| compound | space group | system | theory | result | expt. |
|---|---|---|---|---|---|
| Y3In | Pm-3m | - | DFT-r2SCAN | hull distance 30 meV per atom; atomisation energy per atom 4.03 eV per atom; density of states at the Fermi level 0.69 per eV per atom; Sommerfeld constant without mass enhancement 6.52 mJ/(mol K²); density 5.46 g cm⁻³ | - |
| MgAl2S4 | I-4 | - | r²SCAN, harmonic, at constant volume | constant-volume heat capacity at 298 K (r2SCAN, harmonic approximation) 147.0 J/(mol K) | - |
| demicheleite-(I) (BiSI) | - | - | r²SCAN+rVV10 | phonon contribution to the entropy (T = 50 K) 29.1 J/(mol K); phonon contribution to the entropy (T = 100 K) 61.5 J/(mol K); phonon contribution to the entropy (T = 200 K) 105.0 J/(mol K); phonon contribution to the entropy (T = 298 K) 132.9 J/(mol K); phonon contribution to the entropy (T = 600 K) 183.9 J/(mol K); phonon contribution to the entropy (T = 1000 K) 221.7 J/(mol K) | standard entropy 151.1 J/(mol K) (298 K, from decomposition pressure functions) |
| Zn2InGa9 | I4_1/amd | - | DFT-r2SCAN | hull distance 109 meV per atom; atomisation energy per atom 2.47 eV per atom; density of states at the Fermi level 0.32 per eV per atom; Sommerfeld constant without mass enhancement 9.0 mJ/(mol K²); density 6.46 g cm⁻³ | - |
| ErMn4Al8 | I4/mmm | - | DFT-r2SCAN | hull distance 0.0 meV per atom; density of states at the Fermi level 0.28 per eV per atom; Sommerfeld constant without mass enhancement 8.7 mJ/(mol K²); density 5.02 g cm⁻³; total magnetic moment without the 4f contribution 0.00 μB per formula unit | - |
| ZrNbCr4 | F-43m | - | DFT-r2SCAN | hull distance 156 meV per atom; atomisation energy per atom 4.19 eV per atom; density of states at the Fermi level 0.55 per eV per atom; Sommerfeld constant without mass enhancement 7.74 mJ/(mol K²); density 7.57 g cm⁻³ | - |
| CsK(ClO4)2 | R-3m | - | DFT-r2SCAN | phonon contribution to the entropy (T = 50 K) 70 J/(mol K); phonon contribution to the entropy (T = 100 K) 149 J/(mol K); phonon contribution to the entropy (T = 200 K) 253 J/(mol K); phonon contribution to the entropy (T = 298 K) 328 J/(mol K); phonon contribution to the entropy (T = 600 K) 492 J/(mol K); phonon contribution to the entropy (T = 1000 K) 631 J/(mol K) | - |
| Ta7Co6 | R-3m | -1% biaxial strain parallel to (0001) | PBEsol+DMFT | linear specific heat coefficient γ 39.44 mJ/(mol K²) | - |